{"formula": "In3Pt12Sb", "sg": "P4/mmm", "xc": "r2SCAN", "volume [Å³/atom]": 16}
{"formula": "Al2GaB2Sb5", "sg": "R3m", "case": "under 6 GPa pressure", "xc": "PBEsol", "volume [Å³/atom]": 23}
{"formula": "Hg6S2Te3Se", "sg": "P1", "xc": "PET-MAD-S 1.6 (machine-learned potential)", "volume [Å³/atom]": 31}
{"formula": "Zn3Pt4MgY2", "sg": "P-4m2", "xc": "r2SCAN", "volume [Å³/atom]": 18}
{"formula": "Sc3BiS2Te4", "sg": "R3m", "xc": "LDA", "volume [Å³/atom]": 27}
{"formula": "ScPd14In", "sg": "P4/mmm", "xc": "r2SCAN", "volume [Å³/atom]": 15}
{"formula": "PtNiPd2Si2", "sg": "P21/m", "case": "superlattice period 2 + 2", "xc": "r2SCAN+rVV10", "volume [Å³/atom]": 14}
{"formula": "PdBa5P", "sg": "P21/m", "xc": "r2SCAN+rVV10", "volume [Å³/atom]": 47}
{"formula": "AlInLi2Se2S2", "sg": "C2", "xc": "vdW-DF2", "volume [Å³/atom]": 25}
{"formula": "Nb2CrTaV2C6", "sg": "C2", "xc": "MACE-MPA-0 (machine-learned potential)", "remark": "not the ground state", "volume [Å³/atom]": 10}
{"formula": "RuY3I3", "sg": "P21/m", "xc": "r2SCAN+rVV10", "volume [Å³/atom]": 32}
{"formula": "In5NiY3", "sg": "P-62m", "xc": "r2SCAN", "volume [Å³/atom]": 23}
{"formula": "Hg2Cd2MgSe5", "sg": "C2221", "xc": "PBEsol", "remark": "doubtful: it relaxed to a cell whose proportions differ from the given one's by over 8%", "volume [Å³/atom]": 28}
{"formula": "Mg7Y", "sg": "I4/mmm", "xc": "r2SCAN", "volume [Å³/atom]": 24}
{"formula": "LiNbO3-type ScFeO3", "sg": "R3c", "xc": "r2SCAN", "volume [Å³/atom]": 11}
{"formula": "antiperovskite Co4N", "case": "under 8 GPa pressure", "xc": "r2SCAN", "volume [Å³/atom]": 10}
{"formula": "Ca2Pd3Ag", "sg": "P63/mmc", "xc": "r2SCAN", "volume [Å³/atom]": 19}
{"formula": "Ga3Rh2La2", "sg": "C2/m", "xc": "r2SCAN", "volume [Å³/atom]": 21}
{"formula": "Al2AgLa8", "sg": "Immm", "xc": "r2SCAN", "volume [Å³/atom]": 31}
{"formula": "Au2SbSe", "sg": "R-3m", "xc": "HSE06", "volume [Å³/atom]": 22}
{"formula": "Sr2AlSbO5", "sg": "Pbcm", "xc": "r2SCAN", "volume [Å³/atom]": 14}
{"formula": "L-Mg2NF", "case": "biaxially strained by -1% in the (110) plane", "xc": "PBEsol", "volume [Å³/atom]": 11, "measured": "unstrained Mg2NF (I41/amd): volume = 11.00 Å³/atom (diffraction)"}
{"formula": "SnY3Mg2", "sg": "P-3m1", "xc": "SevenNet-0 (machine-learned potential)", "volume [Å³/atom]": 27}
{"formula": "ordered Ba0.8Ca0.2Te", "sg": "R-3m", "xc": "r2SCAN+rVV10", "volume [Å³/atom]": 41}
{"formula": "LaCoGe", "sg": "P4/nmm", "xc": "revTPSS", "volume [Å³/atom]": 20, "measured": "volume = 20.60 Å³/atom (diffraction)"}
{"formula": "half-Heusler PtHfGe", "sg": "F-43m", "case": "under 5 GPa pressure", "xc": "r2SCAN", "volume [Å³/atom]": 19}
{"formula": "Ti2CdCl4", "sg": "C2/m", "case": "at 2 GPa", "xc": "SCAN+rVV10", "volume [Å³/atom]": 22}
{"formula": "Ga3Ni5La2", "sg": "Ibam", "xc": "r2SCAN", "volume [Å³/atom]": 17}
{"formula": "Sn2AgLaSe4", "sg": "P2/m", "xc": "r2SCAN+rVV10", "volume [Å³/atom]": 27}
{"formula": "NiCuLaGe2", "sg": "I-4m2", "xc": "PET-OMat-S (machine-learned potential)", "volume [Å³/atom]": 18}
{"formula": "BiLi2IO5", "sg": "P3", "xc": "r2SCAN", "volume [Å³/atom]": 14}
{"formula": "Mo6WTa5", "sg": "Immm", "xc": "r2SCAN", "volume [Å³/atom]": 16}